Computed values

## NbVO4 (space group #109)
r²SCAN+U results
hole mass (in the ab plane): 4.2 m_e
hole mass (along c): 11 m_e

## BrF4·2HF (space group Pc)
r²SCAN+rVV10 results
volume: 12.4 Å³/atom

## Pb2GdTaO6 (space group #12)
r²SCAN results
volume: 14.7 Å³/atom

## KZn(CO3)F (space group #188)
r²SCAN results
remark: signs depend on the cell's orientation
ions' part of the Pockels coefficient (r22): -0.39 pm/V

## TiTaInC (space group P63mc)
GGA-PBEsol results
remark: without LO-TO splitting
highest zone-center phonon frequency: 665 cm-1

## Ag3TaSSe3 (space group #160)
r²SCAN results
hole mass (harmonic mean over directions): 0.696 m_e

## ScIr3Al2 (space group P4/mmm)
PET-MAD-S 1.6 (machine-learned potential) results
elastic constant C44: 115.2 GPa
Poisson's ratio (Hill average): 0.275
longitudinal speed of sound in a polycrystal: 5.141 km/s
transverse speed of sound in a polycrystal: 2.863 km/s
elastic Debye temperature: 388.9 K

## Fm-3m HfN(100) on I41/amd YVO4(110)
r²SCAN+rVV10 results
remark: this method failed a lab check: work of separation
work of separation: 1.68 J/m²

## Hg2As3Br (space group #15), p-type carriers
r²SCAN + SOC results
remark: The undoped crystal's own electrons and holes change the coefficient by 10 μV/K or more up to 10¹⁸ per cm³ at 900 K, and the second set's often at heavier doping and lower temperature too. Those values hang on the gap, and on giving electrons and holes the same relaxation time. r2SCAN usually makes a gap too narrow. HSE06 gives these bands a gap of 1.45 eV
Seebeck coefficient at 300 K (doping 1e+18 per cm³): 542 μV/K
Seebeck coefficient at 300 K (doping 1e+19 per cm³): 345 μV/K
Seebeck coefficient at 300 K (doping 1e+20 per cm³): 165 μV/K
Seebeck coefficient at 300 K (doping 1e+21 per cm³): 84 μV/K

## La3SbN2 (space group #12)
r²SCAN results
formation energy: -1.27 eV/atom

## PbCl2-type thorium disulfide (space group #62), negative charge carriers (e⁻)
HSE06 + SOC results
Seebeck coefficient at 900 K (doping 1e+18 per cm³): -577 μV/K
Seebeck coefficient at 900 K (doping 1e+19 per cm³): -380 μV/K
Seebeck coefficient at 900 K (doping 1e+20 per cm³): -190 μV/K
Seebeck coefficient at 900 K (doping 1e+21 per cm³): -56 μV/K

## CuNi3S8 (space group R-3)
r²SCAN results
plasma frequency: 2.41 eV
rms Fermi velocity: 4.38 ×10⁵ m/s
resistivity times mean free path: 37.6 ×10⁻¹⁶ Ω m²
lowest plasma frequency: 2.38 eV
highest plasma frequency: 2.42 eV
resistivity times mean free path along best axis: 36.9 ×10⁻¹⁶ Ω m²

## Mg2BrCl3 (space group #166), selenium-on-bromine substitution (Se_Br), growth conditions most conducive to defect formation
r²SCAN+rVV10 with HSE06 band edges results
remark: further charges may be stable
formation energy with Fermi level in mid gap: 0.98 eV

## CO2 (space group C2), -2% biaxial strain in the (001) plane
SevenNet-l3i5 (machine-learned potential) results
energy relative to the unstrained cell: 6.240 meV/atom
mean in-plane stress, positive in tension: -5.341 GPa

## Sr3TaAl2O9 (space group #164), barium-on-strontium substitution (Ba_Sr) (site 2 of 2), on 1 of 9 sublattice sites
HSE results
density of states within about 0.4 eV of the Fermi level: 0.301 states/eV per atom

## Li2CeSnCl8 (space group #2)
r²SCAN+rVV10 results
energy above hull: 128 meV/atom
cohesive energy: 3.71 eV/atom
density: 2.90 g/cm³
formation energy with spin-orbit coupling: -1.915 eV/atom

## SrCoGa6 (space group P4/mmm)
r²SCAN results
plasma frequency: 4.85 eV
rms Fermi velocity: 6.49 ×10⁵ m/s
resistivity times mean free path: 14.3 ×10⁻¹⁶ Ω m²
lowest plasma frequency: 3.93 eV
highest plasma frequency: 5.26 eV
resistivity times mean free path along best axis: 12.2 ×10⁻¹⁶ Ω m²

## Sr2IrO5 (space group #62)
HSE results
electronic permittivity: 5.22
refractive index: 2.29
birefringence: 0.093
reflectance below the gap: 0.153
electronic polarisability: 15.1 Å³ per formula unit

## AlB2-type ZrB2 (space group P6/mmm), -1% uniaxial strain along [0001]
SevenNet-l3i5 (machine-learned potential) results
volume: 10.3 Å³/atom
lab value: unstrained ZrB2 (P6/mmm): volume = 10.18 Å³/atom (diffraction)

## Rh3PdPt12 (space group #123)
r²SCAN + SOC results
magnetic anisotropy constant: -1.17 MJ/m³
magnetic anisotropy energy: -0.59 meV per magnetic atom
spin magnetisation: 0.34 T

## Ga2GeO5 (space group Pnnm), (110) surface
r²SCAN results
surface energy: 0.64 J/m2

## Mg2STe (space group I-42d), at 1 GPa
r²SCAN0 results
volume: 26.8 Å³/atom

## C7H12Cl3NO4S (space group #2)
r²SCAN+rVV10 results
mean Bader charge (C): 0.58 e
mean Bader charge (H): 0.22 e
mean Bader charge (O): -1.26 e
mean Bader charge (N): -1.18 e
mean Bader charge (S): 0.01 e
mean Bader charge (Cl): -0.18 e

## Cs4Pb3PuBr12 (space group C2/m)
r²SCAN+U results
sizes of spin moments (with spin-orbit coupling, Pu): 5.10 μB
net spin moment (with spin-orbit coupling): 5.40 μB per formula unit